Simulation summary

tetragonal Al2Pd2Ba (space group I4/mmm), wavelength: 633, thickness: 10
functional: PBEsol, for the best-conducting or the mean polarisation
lowest plasmon energy (best-conducting or mean polarization): 11.43 eV

trigonal AlCuTi2 (space group P3m1)
functional: DFT (PBEsol)
θD from elastic constants: 433.1 K

NH4Br (space group P-43m)
functional: r²SCAN+rVV10
cell volume per atom: 10.6 Å³ per atom
measured: volume = 10.67 Å³/atom (diffraction)

tetragonal Mn2CoCs2Te4 (space group P4222)
functional: r²SCAN+rVV10
maximum altermagnetic spin splitting: 0.21 eV
average altermagnetic spin splitting: 0.042 eV
energy of the lowest non-altermagnetic order relative to the lowest altermagnetic order: 0.6 meV per magnetic atom

α-GaF3
functional: r2SCAN meta-GGA
K0: 43 GPa
measured: bulk modulus = 28 GPa (powder, angle-dispersive X-ray diffraction up to 10 GPa)

monoclinic Nb2O5 (space group P2/m)
functional: HSE06 hybrid DFT
calculated E_gap: 3.24 eV
measured: Nb2O5 (phase not stated): band gap = 3.4 eV (n-type)

monoclinic V3Cd3RbO11 (space group P21/c)
functional: HSE06 hybrid DFT
calculated E_gap: 4.58 eV

tetragonal FeThP2 (space group P4/nmm)
functional: r2SCAN meta-GGA
cell volume per atom: 18.1 Å³ per atom

tetragonal SnMgBa (space group P4/nmm)
functional: r2SCAN meta-GGA
enthalpy of formation: -0.70 eV per atom

hexagonal TaKF6 (space group P63/mmc)
functional: r2SCAN meta-GGA
calculated minimum direct band gap: 7.19 eV

tetragonal AlNb (space group I41/amd)
functional: RPBE
cell volume per atom: 17.2 Å³ per atom

trigonal TlOH (space group P-3m1)
functional: vdW-DF-cx
mass density: 7.14 g/cm3
measured: TlOH (phase not stated): density = 7.44 g/cm³ (298 K)

Rh3Sn2 (space group P-6m2)
functional: DFT (PBE)
enthalpy of formation: -0.27 eV per atom

orthorhombic ordered Sn0.5Si0.5O2 (space group C2221), substitutional Ga on the Sn site (Ga_Sn), 1 out of 4
functional: AM05
total magnetization of the cell: 1 μ_B
maximum spin magnetic moment on a single atom: 0.159 μ_B

Heusler Cu2TiIn (space group Fm-3m)
functional: DFT (PBE)
cell volume per atom: 15.3 Å³ per atom
measured: volume = 15.05 Å³/atom (diffraction)

TiNb3H8 (space group Pm-3m)
functional: DFT (PBEsol)
calculated E_gap: 0.00 eV

monoclinic Mn3Cd2O8 (space group C2/m), double counting: following, kelvin: 600
functional: PBEsol+DMFT at 600 K
magnetic-ion contribution to the states at the poorer edge of the DMFT gap (0 if there is no gap or a wide band sets it): 45 %
mean persistent Mn moment (DMFT): 2.9 μ_B

SrAl2Ge2 (space group P-3m1)
functional: r2SCAN meta-GGA
enthalpy of formation: -0.49 eV per atom

orthorhombic GeRuSe (space group Pbca)
functional: r²SCAN+rVV10
magnetic moment: 0.00 μ_B/atom

tetragonal Sn2LaKO6 (space group P4/mmm), under uniaxial strain of +1% in the [001] direction
functional: CHGNet 0.3.0+D3(BJ) (machine-learned potential)
elastic strain energy: 0.852 meV per atom
uniaxial stress (+ tensile, − compressive): 1.886 GPa

hexagonal NbTiN2 (space group P-6m2)
functional: r2SCAN meta-GGA
C13: 109.6 GPa
C33: 789.7 GPa
C44: 135.0 GPa
ħω_p (directional average): 3.325 eV
basal-plane Drude plasma energy ħω_p: 3.679 eV
ωp ∥ c: 2.470 eV
measured: Ti0.5Nb0.5N (alloy, Fm-3m): plasma energy = 8.67 eV (film, ellipsometry), plasma energy = 8.57 eV (film, ellipsometry)

monoclinic ordered ZrSe1.5S0.5 (space group Cm), 2D slab, 2 layers thick
functional: PBE+D3(BJ)
cleavage energy: 0.46 J/m²

cubic InIrK2H6 (space group Fm-3m)
functional: r²SCANh
calculated E_gap: 1.61 eV

cubic Nb3ZrC4 (space group Pm-3m)
functional: DFT (PBE)
electronic DOS in a window of about ±0.4 eV centered on the Fermi energy: 0.334 states/eV per atom